[r2SCAN meta-GGA] Bi in place of Si at the interface of NiSi2(111) on Si(111), type B, 1.95×10¹⁴ per cm² (remark: a nearly equal site gives another shift; an idealized interface; this method failed its lab check): segregation energy (from the interior of Si) = -0.59 eV, segregation energy (from the interior of NiSi2) = -1.86 eV, partition energy (inside NiSi2 less inside Si) = 1.27 eV, shift of the electron barrier (doped less clean) = -0.35 eV
[r2SCAN meta-GGA] SrSn(PO4)2 in C2/c: nearest neighbours (P–O) = 1.51 Å, nearest neighbours (Sn–O) = 2.00 Å, nearest neighbours (Sr–O) = 2.61 Å
[r2SCAN meta-GGA] VW3Cr2B4 in Amm2: field gradient Vzz (V) = 0.54 ×10²¹ V/m², field gradient's asymmetry (V) = 0.11, quadrupole coupling size (V) = 0.680 MHz, highest NQR line (V) = 0.145 MHz, field gradient Vzz (Cr) = -0.56 ×10²¹ V/m², field gradient's asymmetry (Cr) = 0.57
[r²SCAN+U+rVV10] Fe2(C2O4)(HPO4)2·2H2O in P-1, at 300 K: cubic forces at classical thermal displacements percent of harmonic = 15
[r²SCAN+U shifted to the HSE06 gap] Na3Mo(PO4)2 in P-3m1: refractive index at 589 nm (across c) = 1.75, refractive index at 589 nm (along c) = 1.77
[r²SCAN+U and HSE06] MgFeV(P2O7)2 in P1 (remark: signs depend on the cell's orientation): piezoelectric stress coefficient (e21) = -0.17 C/m², piezoelectric stress coefficient (e22) = -0.36 C/m², piezoelectric stress coefficient (e23) = -0.30 C/m², piezoelectric stress coefficient (e24) = 0.02 C/m², piezoelectric stress coefficient (e25) = 0.00 C/m², piezoelectric stress coefficient (e26) = -0.05 C/m²
[r2SCAN meta-GGA] Ti3Co2Si4 in C2/m: states at the Fermi level = 0.40 per eV per atom
[r2SCAN meta-GGA] HfMoSi(101) surface in Pnma (remark: on (101), with the saddle 0.69 eV below the gas): barrier to splitting gaseous NH3 in r2SCAN = 0.00 eV
[HSE06 hybrid DFT] Li2MnUTe4 in P2/m: calculated band gap = 1.1 eV
[r2SCAN meta-GGA] Sr2PdAu in P21/m: wavelength (dip in reflectance) = 490 nm, reflectance (dip in reflectance) = 43 %
[r2SCAN meta-GGA] La2Cu3Zn2 in Cmcm: plasma frequency = 3.41 eV, rms Fermi velocity = 3.66 ×10⁵ m/s, resistivity times mean free path = 16.6 ×10⁻¹⁶ Ω m², lowest plasma frequency = 3.04 eV, highest plasma frequency = 3.96 eV, resistivity times mean free path along best axis = 12.9 ×10⁻¹⁶ Ω m²
[BEEF-vdW] Nb4Mn in I4/m: lowest optical phonon at the zone centre (negative if imaginary) = 153.5 cm⁻¹
[r2SCAN meta-GGA] Pd8Ga2Sb in C2/m: electrons per atom (filled shells, Sb 5s) = 1.5, band centre from the Fermi level (filled shells, Sb 5s) = -10.33 eV, electrons per atom (filled shells, Sb 5p) = 3.2, band centre from the Fermi level (filled shells, Sb 5p) = -4.48 eV
[HSE06 hybrid DFT] rutile MgF2(100) surface, terminated by F over Mg, from the bulk band edges: surface electron affinity = 2.1 eV
[r2SCAN meta-GGA] SrCu3O4 in P4/mmm (remark: doubtful): formation energy = -1.3 eV per atom
[r2SCAN meta-GGA] Sr3(BO3)2 in R-3c, at 300 K: cubic forces at classical thermal displacements percent of harmonic = 14
[DFT (PBEsol)] Be2CuInS4 in I-42m, on the lattice of Be2CuGaS4 (remark: without LO-TO splitting): highest zone-center phonon frequency = 584 cm⁻¹
[r²SCAN+rVV10] CoAl(100)/Cu2HgSiS4(010) interface (remark: this method failed a lab check: work of separation): work of separation = 2.84 J/m²
[r2SCAN meta-GGA] HfSi on InGaP2(110): interface energy = 1.23 J/m²
[r2SCAN meta-GGA] Na3Tl2RuO6 in C2/m: resistivity times mean free path along worst axis = 237 ×10⁻¹⁶ Ω m², spin polarisation of current = -70 %
[r2SCAN meta-GGA] Bi2RuFeO6 in Cm: net magnetic moment = 0.6 μB per atom
[r²SCAN with HSE06 band edges] BaCa2MgSi2O8 in P-3, V_Mg: zero phonon line (electron capture at charge -1) = 5.19 eV, relaxation energy (electron capture at charge -1) = 1.62 eV, mean phonon energy (electron capture at charge -1) = 64 meV, lower bound on the Huang Rhys factor (electron capture at charge -1) = 25.3, classical barrier to nonradiative capture (electron capture at charge -1) = 1.96 eV, emission peak if radiative (electron capture at charge -1) = 3.57 eV
[r2SCAN meta-GGA] Cd3BeSe4 in I-42m: density = 5.42 g/cm³, energy above competing phases = 24 meV/atom, cohesive energy = 2.92 eV/atom
[EAM (force field)] TiPt8 in I4/mmm: volume = 15 Å³ per atom [observed: volume = 14.96 Å³/atom (diffraction)]
[r2SCAN meta-GGA] Hf2VAuN in P4/mmm: absorption of a small sphere in water (400 to 700 nm) = 13 μm²/μm³, absorption of a small sphere in water (700 to 1350 nm) = 4.9 μm²/μm³
[HSE06 hybrid DFT] wurtzite LiCl: lattice constant a = 3.905 Å, lattice constant c = 6.231 Å, density = 1.711 g/cm³, mean distance to the nearest neighbour = 2.371 Å [observed: LiCl (Fm-3m): density = 2.07 g/cm³ (theoretical density); LiCl (P63mc): a = 3.852, c = 6.118 Å (film, 223 K, powder X-ray diffraction)]
[r2SCAN meta-GGA] Sc3MgB4N2 in R-3m, spin-orbit: if heavy: phonon-limited resistivity at 300 K along the best direction in r2SCAN, with any correction for spin-orbit coupling = 19.05 μΩ cm, ratio of the highest to the lowest resistivity by direction in r2SCAN, with any correction for spin-orbit coupling = 1.86, phonon-limited resistivity at 77 K by Ziman's formula in r2SCAN, with any correction for spin-orbit coupling = 0.70 μΩ cm, rise of the phonon-limited resistivity with temperature at 300 K = 0.556 % per K, Drude lifetime of the electrons at 300 K in r2SCAN, with any correction for spin-orbit coupling = 20.5 fs, plasma energy in r2SCAN, with any correction for spin-orbit coupling = 3.25 eV
[r²SCAN+rVV10] LaYGeCl2 in P3m1: volume = 28 Å³ per atom
[r²SCAN with HSE06 band edges] CdSbS2Cl in Pnma, N_S, site 4c at 0.24 0.25 0.33, in the growth that favours it most (remark: further charges may be stable): formation energy with Fermi level in mid gap = 2.52 eV
[r²SCAN+rVV10] In9Sn7OTe15 in R3m: shear modulus = 14 GPa, Young's modulus = 37 GPa
[r²SCAN+rVV10] Sn4SbTe2Se in P2/m: interband ε2 (0.5 eV) = 25, interband ε2 (0.75 eV) = 12, interband ε2 (1 eV) = 21, interband ε2 (1.25 eV) = 56, interband ε2 (1.5 eV) = 66, interband ε2 (2 eV) = 40
[r2SCAN meta-GGA] K4Pa3UO12 in Im-3m: electron density of states mass = 7.8 m_e, effective density of conduction states at 300 K = 5.5e+20 per cm³, distance to the next conduction band of its spin = 0.00 eV, distance to the conduction bottom of the other spin = 0.02 eV, hole density of states mass = 17 m_e, effective density of valence states at 300 K = 1.7e+21 per cm³